{"formula": "MgO₆V₂Zr", "sg": "R3", "case": "ferromagnetic (101̄0) sheets with alternating magnetization", "xc": "HSE12", "highest spin moment of any atom [Bohr magnetons]": 1.844}
{"formula": "F₆FrOs", "sg": "R3̄m", "case": "(101̄0) plane strained biaxially by -1%", "xc": "hybrid DFT (HSE06)", "highest spin moment of any atom [Bohr magnetons]": 1.726, "energy difference ΔE with respect to the unstrained lattice [meV per atom]": 0.255, "average of the two in-plane principal stresses (tension taken as positive) [GPa]": -0.250}
{"formula": "F₄Fe", "sg": "Cmmm", "case": "uniaxial strain ∥ [100]: +1.5%, transverse dimensions constant", "xc": "MS0", "remark": "not the ground state", "highest spin moment of any atom [Bohr magnetons]": 3.293}
{"formula": "MgCu2P2O8", "sg": "C2", "xc": "DFT (PBEsol)", "highest spin moment of any atom [Bohr magnetons]": 0.647}
{"formula": "MoO₆RbTe", "sg": "P3̄1m", "xc": "hybrid DFT (HSE06)", "highest spin moment of any atom [Bohr magnetons]": 0.597}
{"formula": "elpasolite ErF₆NaRb₂", "xc": "DFT (PBEsol)", "highest spin moment of any atom [Bohr magnetons]": 2.882}
{"formula": "AlCr₂O₆Y", "sg": "R3", "case": "R3 chemical order, 50% hetero-pairs", "xc": "hybrid DFT (HSE06)", "remark": "not the ground state", "highest spin moment of any atom [Bohr magnetons]": 2.630, "energy measured from that of the R3 ordering with an unlike-pair fraction of 100% [meV per atom]": -11.39}
{"formula": "murdochite-type Mg₆MnO₈", "xc": "vdW-DF-C09", "highest spin moment of any atom [Bohr magnetons]": 2.731}
{"formula": "Ag₂AsMn₂S₆", "sg": "C2", "xc": "DFT (r2SCAN)", "remark": "doubtful: the cells may differ in a second way, such as a distortion that only some of them made, so their differences needn't come from the stated change", "highest spin moment of any atom [Bohr magnetons]": 3.745}
{"formula": "H4CuO2Cl2", "sg": "Pmna", "case": "at 2.5 GPa", "xc": "r2SCAN+rVV10", "highest spin moment of any atom [Bohr magnetons]": 0.662}
{"formula": "BaCu₂EuF₂Se₂", "sg": "P4mm", "case": "1/1 superlattice", "xc": "MS-PBEl", "highest spin moment of any atom [Bohr magnetons]": 6.640}
{"formula": "Ca₂O₃V", "sg": "C2/m", "xc": "r2SCAN+rVV10", "highest spin moment of any atom [Bohr magnetons]": 2.297}
{"formula": "CdMnO₅Sr₂", "sg": "Immm", "xc": "LAK", "remark": "not the ground state", "highest spin moment of any atom [Bohr magnetons]": 2.809}
{"formula": "Cr4SnS8", "sg": "F-43m", "case": "(001) surface, 15.0 Å film", "xc": "HSEsol", "highest spin moment of any atom [Bohr magnetons]": 2.987}
{"formula": "TiReS4", "sg": "P-3m1", "case": "at 2 GPa", "xc": "hybrid DFT (HSE06)", "highest spin moment of any atom [Bohr magnetons]": 0.832}
{"formula": "Ge₃Ni₂O₈", "sg": "C2/m", "xc": "r2SCAN+rVV10", "highest spin moment of any atom [Bohr magnetons]": 1.673}
{"formula": "OsHBr6", "sg": "C2/m", "xc": "r2SCAN+SOC", "highest spin moment of any atom [Bohr magnetons]": 1.743, "magnitude of the largest atomic orbital magnetic moment [Bohr magnetons]": 0.024}
{"formula": "F₆FrRh", "sg": "R3̄", "xc": "SCAN+rVV10", "highest spin moment of any atom [Bohr magnetons]": 1.238}
{"formula": "Ca2CuF8", "sg": "C2/m", "xc": "PBEsol+U", "highest spin moment of any atom [Bohr magnetons]": 0.658}
{"formula": "CdCuO₆Sn₄", "sg": "Pm", "xc": "hybrid DFT (HSE06)", "remark": "doubtful: a missing or small moment may come from starting with too little spin, or none", "highest spin moment of any atom [Bohr magnetons]": 0.000}
{"formula": "CsMo₂O₈V", "sg": "P3̄", "case": "Nb_Mo center, substitution level 1/6", "xc": "DFT (PBEsol)", "remark": "doubtful: the result may have an error that comes from the set-up or the analysis", "highest spin moment of any atom [Bohr magnetons]": 1.095}
{"formula": "CaFeOS", "sg": "P2₁", "case": "cell parameters taken from CaFeOSe", "xc": "DFT (r2SCAN)", "highest spin moment of any atom [Bohr magnetons]": 3.421}
{"formula": "MnSb₂Sr", "sg": "P4/nmm", "case": "(001) plane strained biaxially by +1.5%", "measured": "unstrained MnSb2Sr (orthorhombic Pnma): ordered moment 3.8 μB (for Mn, neutron diffraction)", "xc": "DFT (r2SCAN)", "highest spin moment of any atom [Bohr magnetons]": 4.285, "energy difference ΔE with respect to the unstrained lattice [meV per atom]": 3.902, "average of the two in-plane principal stresses (tension taken as positive) [GPa]": 1.443}
{"formula": "Cs2Li4ReO6", "sg": "P-3m1", "case": "on the lattice of Cs2Li4UO6", "xc": "DFT (r2SCAN)", "remark": "doubtful: two programs disagree under PBEsol", "highest spin moment of any atom [Bohr magnetons]": 0.450}
{"formula": "GeHgMn₂O₆", "sg": "R3", "xc": "DFT (PBEsol)", "highest spin moment of any atom [Bohr magnetons]": 4.236}
{"formula": "Mn₂O₅V", "sg": "C2/c", "xc": "PBE+U", "highest spin moment of any atom [Bohr magnetons]": 3.970}
{"formula": "brucite-type FeH₂O₂", "measured": "ordered moment 3.5 μB (for Fe, 10 K, neutron powder diffraction)", "xc": "r2SCAN+rVV10", "highest spin moment of any atom [Bohr magnetons]": 3.675}
{"formula": "UNBr", "sg": "P4/nmm", "xc": "MGGAC", "highest spin moment of any atom [Bohr magnetons]": 1.949}
{"formula": "Li₂MnSe₄Si", "sg": "I4̄2m", "case": "(001) plane strained biaxially by +2.25%", "xc": "hybrid DFT (HSE06)", "highest spin moment of any atom [Bohr magnetons]": 4.529, "energy difference ΔE with respect to the unstrained lattice [meV per atom]": 4.461, "average of the two in-plane principal stresses (tension taken as positive) [GPa]": 1.334}
{"formula": "Mn₂O₆TiZn", "sg": "R3", "xc": "revPBE0", "highest spin moment of any atom [Bohr magnetons]": 4.330}
{"formula": "Mn₃Rh₂Se₈", "sg": "C2/m", "xc": "hybrid DFT (HSE06)", "remark": "not the ground state", "highest spin moment of any atom [Bohr magnetons]": 4.569}
{"formula": "BiCl₆CoRb", "sg": "P312", "xc": "HISS", "highest spin moment of any atom [Bohr magnetons]": 2.770}